{"formula": "As3Be2K3Zn", "sg": "P-62m", "xc": "DFT-HSE06", "theoretical smallest direct band-gap energy Eg,dir [eV]": 1.81}
{"formula": "La2NBr2Cl", "sg": "Ibam", "xc": "DFT-HSE06", "theoretical smallest direct band-gap energy Eg,dir [eV]": 4.21}
{"formula": "laurionite (ClHOPb)", "xc": "DFT-HSE06", "theoretical smallest direct band-gap energy Eg,dir [eV]": 4.51}
{"formula": "As2PoTe2", "sg": "C2/m", "xc": "DFT-HSE06", "theoretical smallest direct band-gap energy Eg,dir [eV]": 0.70}
{"formula": "4H-Se2Sn", "sg": "P63mc", "xc": "DFT-HSE06", "theoretical smallest direct band-gap energy Eg,dir [eV]": 1.18, "experiment": "Se2Sn (P-3m1): smallest direct gap 1.62 eV (optical measurement)"}
{"formula": "half-Heusler BiLaPd", "xc": "DFT-HSE06", "theoretical smallest direct band-gap energy Eg,dir [eV]": 0.85}
{"formula": "F4MgRb2", "sg": "Fd-3m", "xc": "DFT-HSE06", "theoretical smallest direct band-gap energy Eg,dir [eV]": 8.05}
{"formula": "GaInSe4Zn", "sg": "I-4", "xc": "r2SCAN+rVV10", "theoretical smallest direct band-gap energy Eg,dir [eV]": 1.48}
{"formula": "LiCuSbO4", "sg": "Imma", "xc": "DFT-HSE06", "theoretical smallest direct band-gap energy Eg,dir [eV]": 3.38}
{"formula": "As2Ba3Mn4P4", "sg": "Pmm2", "xc": "DFT-r2SCAN", "theoretical smallest direct band-gap energy Eg,dir [eV]": 0.40}
{"formula": "M'-LuTaO4", "sg": "P2/c", "xc": "DFT-HSE06", "theoretical smallest direct band-gap energy Eg,dir [eV]": 6.10}
{"formula": "Cs2PdBr6", "sg": "P63mc", "xc": "HSEsol", "theoretical smallest direct band-gap energy Eg,dir [eV]": 2.07, "ρ_calc [g/cm^3]": 4.75, "formation energy with respect to competing phases [meV per atom]": 18}
{"formula": "AuBr6CuRb2", "sg": "I4/mmm", "xc": "DFT-HSE06", "theoretical smallest direct band-gap energy Eg,dir [eV]": 0.76}
{"formula": "BaCs3SbTe", "sg": "P3m1", "xc": "r2SCAN+rVV10", "theoretical smallest direct band-gap energy Eg,dir [eV]": 1.56}
{"formula": "BiDyPbS4", "sg": "Pnma", "xc": "DFT-r2SCAN", "remark": "4f levels left out", "theoretical smallest direct band-gap energy Eg,dir [eV]": 1.65}
{"formula": "Ga3La3MgO14Si2", "sg": "P321", "xc": "DFT-PBEsol", "theoretical smallest direct band-gap energy Eg,dir [eV]": 4.09}
{"formula": "CaSiSr", "sg": "Pnma", "xc": "DFT-HSE06", "theoretical smallest direct band-gap energy Eg,dir [eV]": 0.86}
{"formula": "GeHg2S4", "sg": "I-4", "xc": "DFT-HSE06", "theoretical smallest direct band-gap energy Eg,dir [eV]": 2.01}
{"formula": "SSeTh", "sg": "P21/m", "xc": "DFT-HSE06", "theoretical smallest direct band-gap energy Eg,dir [eV]": 1.20}
{"formula": "Cl11I3P2", "sg": "Cm", "xc": "r2SCAN+D4", "theoretical smallest direct band-gap energy Eg,dir [eV]": 2.53}
{"formula": "La2TeF4", "sg": "R-3m", "xc": "DFT-r2SCAN", "theoretical smallest direct band-gap energy Eg,dir [eV]": 2.41}
{"formula": "AuCN", "sg": "P6mm", "xc": "DFT-HSE06", "theoretical smallest direct band-gap energy Eg,dir [eV]": 2.34}
{"formula": "AsCaK", "sg": "P4/nmm", "xc": "DFT-HSE06", "theoretical smallest direct band-gap energy Eg,dir [eV]": 2.21, "ρ_calc [g/cm^3]": 2.54, "formation energy with respect to competing phases [meV per atom]": -81}
{"formula": "Cs3FH4Hg", "sg": "I4/mcm", "xc": "DFT-HSE06", "theoretical smallest direct band-gap energy Eg,dir [eV]": 4.50}